{"compound": "NiFe(100)", "space_group": "C2", "system": "4.0 Å thick", "method": "PBEsol", "calculated band gap [eV]": 0.0}
{"compound": "rhombohedral BiAlO3", "method": "HSE06", "calculated band gap [eV]": 4.0}
{"compound": "LiW2N4H3", "space_group": "P3m1", "method": "HSE06", "calculated band gap [eV]": 1.4}
{"compound": "BN", "space_group": "F-43m", "system": "biaxially strained by +1% in the (001) plane", "method": "LDA", "calculated band gap [eV]": 4.1, "experiment": "unstrained BN (cubic, F-43m): band gap = 6.36 eV (indirect)"}
{"compound": "Cs2CaYBr6", "space_group": "P-6m2", "method": "HSE06", "calculated band gap [eV]": 1.2}
{"compound": "ordered Sc0.5Al0.5N", "space_group": "R-3m", "method": "r²SCAN+rVV10", "calculated band gap [eV]": 1.1}
{"compound": "RbTlH2S2", "space_group": "Pm", "method": "HSE06", "calculated band gap [eV]": 2.1}
{"compound": "W2VN3", "space_group": "P-6m2", "method": "PBEsol", "calculated band gap [eV]": 0.0}
{"compound": "SrIF", "space_group": "P6_3/mmc", "method": "r2SCAN", "calculated band gap [eV]": 4.3}
{"compound": "Re", "space_group": "Fm-3m", "method": "r2SCAN", "calculated band gap [eV]": 0.0, "experiment": "Re (phase not stated): band gap = 0 eV (a metal, no gap)"}
{"compound": "SrMnSi", "space_group": "P4/nmm", "method": "PBE", "calculated band gap [eV]": 0.0}
{"compound": "NaYS2", "space_group": "R-3m", "system": "external pressure of 1 GPa", "method": "PBEsol", "calculated band gap [eV]": 2.1, "experiment": "NaYS2 (R-3m): band gap = 4.01 eV (doped, band edge in photoluminescence excitation)"}
{"compound": "rutile GeO2", "method": "HSE06@PBE", "calculated band gap [eV]": 3.4, "experiment": "band gap = 4.68 eV (rutile)"}
{"compound": "RbNaF2", "space_group": "P4/nmm", "method": "HSE06", "calculated band gap [eV]": 7.9}
{"compound": "ferroelectric NaNO2(110)", "system": "12.1 Å thick", "method": "revTPSS", "calculated band gap [eV]": 2.7, "experiment": "bulk NaNO2 (Imm2): optical gap = 3.14 eV (single crystal, 298 K, approximate, optical absorption edge)"}
{"compound": "Tm6C2O5", "space_group": "R-3m", "method": "HSE06", "remark": "4f levels left out", "calculated band gap [eV]": 0.9}
{"compound": "PbSi2O6", "space_group": "C2/c", "method": "HSE06", "calculated band gap [eV]": 3.2}
{"compound": "Li2WS4", "space_group": "I-42m", "method": "HSE06", "calculated band gap [eV]": 2.6}
{"compound": "Na2Cd3O4", "space_group": "Cm", "method": "HSE06", "calculated band gap [eV]": 1.6}
{"compound": "ordered W0.5Mo0.5S2", "space_group": "C2/m", "system": "2D form, 2L", "method": "PBE", "calculated band gap [eV]": 1.2, "experiment": "W0.5Mo0.5S2 (alloy, P63/mmc): optical gap = 1.87 eV (1 layer, reflectance contrast at room temperature)"}
{"compound": "Eu4CdS5", "space_group": "I4/m", "method": "PBE", "calculated band gap [eV]": 0.0}
{"compound": "zinc-blende CdTe", "space_group": "F-43m", "system": "+1% biaxial strain in the (001) plane", "method": "LDA", "calculated band gap [eV]": 0.6, "experiment": "unstrained CdTe (F-43m): band gap = 1.56 eV (0 K)"}
{"compound": "ScI3", "space_group": "P6_3/mmc", "method": "HSE06", "calculated band gap [eV]": 2.3}
{"compound": "NaLa3SnS7", "space_group": "P6_3", "method": "r²SCANh", "calculated band gap [eV]": 3.1}
{"compound": "CuCl2", "space_group": "Fm-3m", "method": "PBE+D3", "calculated band gap [eV]": 0.0}
{"compound": "SbIF2", "space_group": "Amm2", "method": "rev-vdW-DF2", "calculated band gap [eV]": 0.8}
{"compound": "Cu2Al2Se3S", "space_group": "C2", "method": "HSE06", "calculated band gap [eV]": 2.5}
{"compound": "LaAu2In2", "space_group": "P4/nmm", "method": "r2SCAN", "calculated band gap [eV]": 0.0}
{"compound": "zinc-blende AlAs", "space_group": "F-43m", "system": "(110) surface, 10.1 Å film", "method": "PBE0@PBE", "calculated band gap [eV]": 2.1, "experiment": "bulk AlAs (F-43m): band gap = 2.16 eV"}
{"compound": "CuI", "space_group": "P-3m1", "method": "HSE06", "calculated band gap [eV]": 2.9, "experiment": "CuI (γ, F-43m): band gap = 3.1 eV (direct)"}
{"compound": "Pd2AuAgSn", "space_group": "P3m1", "method": "r2SCAN", "calculated band gap [eV]": 0.0}
{"compound": "Ca4SnS5", "space_group": "I4/mmm", "method": "HSE06", "calculated band gap [eV]": 0.8}